First-principles data

| Compound | Symmetry | System | experimental value | Method | Remark | Result |
|---|---|---|---|---|---|---|
| LiCrGe2O6 | P21/c | - | Curie-Weiss temperature -6.5 K | r²SCAN+U | - | Curie–Weiss θ 12 K |
| calcite-type ScBO3 | - | - | - | r2SCAN | - | enthalpy of formation -3.3 eV atom⁻¹ |
| Bi2AsS2 | C2/m | at 300 K | - | r²SCAN+rVV10 | - | lattice contribution to the thermal conductivity parallel to a 1.2 W/(m·K); lattice thermal conductivity along [010] 3.5 W/(m·K); LTC along the c-axis 1.3 W/(m·K) |
| Ag2PdRhBa6 | P2_1/c, No. 14 | - | - | r2SCAN | - | 5d-projected local density of states at the Fermi level per eV per barium atom 0.78; 4d-projected local density of states at the Fermi level per eV per rhodium atom 0.15; 4d-projected local density of states at the Fermi level per eV per palladium atom 0.067; 4d-projected local density of states at the Fermi level per eV per silver atom 0.017 |
| triclinic WO3 | - | (100) surface plane, terminated by half a plane of O, with O and W beneath, from the bulk band edges | - | r2SCAN | - | surface ionization potential 8.2 eV |
| Ag2CdSiTe3S | Cm | (11-2) surface | - | r²SCAN+rVV10 | - | E_surf 0.4 J m-2 |
| cubic ScPt(110)/tetragonal Zr3GeO8(101) interface | - | - | - | r²SCAN+rVV10 with HSE06 band edges | this method failed a lab check: a barrier's change between two metals on one substrate | Schottky barrier Φn 1.19 eV; Schottky barrier Φp 4.53 eV |
| BeCd3Se4 | P-43m, No. 215 | erbium atom occupying a cadmium lattice site, under the most favorable growth conditions for the defect | - | r²SCAN+rVV10 with HSE06 band edges | - | defect formation energy at the valence band maximum (q = +1) -0.35 eV; defect formation energy at the valence band maximum (q = 0) 1.75 eV; defect formation energy at the valence band maximum (q = -1) 4.46 eV |
| La2Pt5Ge | Cm | - | - | r2SCAN | - | lightness (L*) 77; CIELAB a* 1; b* 4; C* value in CIELAB color space 4 |
| delafossite InAgO2 | - | nickel atom occupying an indium lattice site, atomic chemical potentials pinned by the products of host decomposition | - | r²SCAN with HSE06 band edges | - | energy of defect formation with the Fermi level at the gap centre 0.68 eV |
| C11H11NO2 | P2_1, No. 4 | - | - | r²SCAN+rVV10 | - | average Bader charge of C 0.25 e; average Bader charge of H 0.10 e; average Bader charge of O -1.24 e; average Bader charge of N -1.35 e |
| NiMnVS4 | Imma | - | - | HSE06 | - | calculated band gap in one spin channel 1.28 eV |